Simulation summary

formula; space group; case; functional; atomic volume [Å³ per atom]; measured
NiAlF6; P4/mmm, No. 123; -; r2SCAN+U; 12; -
Bi4SeTe5; R-3m, No. 166; -; rev-vdW-DF2; 34; -
RuMoCl6; C2, No. 5; -; r2SCAN+U+rVV10; 23; -
Na2GeWN4; Pmn21, No. 31; -; r2SCAN; 14; -
Cs2Se5; P212121, No. 19; non-spin-polarized; r2SCAN+rVV10; 36; -
cesium orthovanadate (Cs3VO4); P213, No. 198; non-spin-polarized; r2SCAN+U; 23; -
Ca2Ag11Al6; R-3m, No. 166; -; r2SCAN; 18; -
B1 indium nitride; -; -; PET-OMAD-S (machine-learned potential); 13; InN (P63mc): volume 15.39 Å³/atom (diffraction)
NbMoTe3I; P3m1, No. 156; -; r2SCAN+rVV10; 27; -
Li3Fe13Co4; I4/mcm, No. 140; -; r2SCAN; 13; -
yttrium tantalate (YTaO4); P21, No. 4; -; PBEsol; 12; YTaO4 (P2/c): volume 12.25 Å³/atom (diffraction)
cubic Laves phase SrIr2; -; -1.5% isotropic strain within the (001) plane; PET-MAD-S 1.6 (machine-learned potential); 19; -
BaPtSi; P213, No. 198; -; r2SCAN; 25; -
TlBiO2; P2, No. 3; -; HSE06; 23; -
KSrUTe3; C2/m; -; PBE; 37; -
MgCNi3; Pm-3m, No. 221; -; PET-OMAD-S (machine-learned potential); 11; -
NbMoHfC; P-6m2, No. 187; -; PBEsol; 15; -
Ba2PbBiO6; R-3; -; r2SCAN; 16; -
In2TiS2; P-3m1, No. 164; -; r2SCAN+rVV10; 22; -
CuAl; Pm-3m, No. 221; -; PBE; 13; CuAl (C2/m): volume 14.03 Å³/atom (diffraction)
LaRhAl4Si2; P4/mmm; -; PBE; 18; -
B2 nickel monoaluminide; Pm-3m, No. 221; -; LDA; 11; volume 11.96 Å³/atom (diffraction)
α-copper gallium oxide; -; +2.4% isotropic strain within the (0001) plane; PBEsol; 11; unstrained CuGaO2 (R-3m): volume 11.32 Å³/atom (diffraction)
Li2EuPb; Fm-3m; -; r2SCAN; 23; -
SrAlSiH; P3m1, No. 156; -2.25% isotropic strain within the (0001) plane; PBEsol+D3(BJ); 17; -
magnesium telluromolybdate (MgMoTeO6); P21212, No. 18; -; PBE; 14; volume 13.12 Å³/atom (296 K, diffraction)
TlSe-type InGaSe2; I4/mcm; -; r2SCAN+rVV10; 25; -
SiHS; Fdd2; no spin; r2SCAN; 21; -
Rb2IF; P4/mmm, No. 123; -; PBEsol; 39; -
Ag3HgF3; R3m, No. 160; -; HSE06; 18; -
FeWCl6; Cc, No. 9; -; r2SCAN+U+rVV10; 24; -
hexagonal sodium antimonide; P63/mmc, No. 194; -2% isotropic strain within the (0001) plane; r2SCAN; 28; unstrained Na3Sb (P63/mmc): volume 29.48 Å³/atom (diffraction)